* orthorhombic lanthanum gallate (space group No. 62): r2SCAN calculated band gap 4.3 eV; vs expt.: band gap = 4.4 eV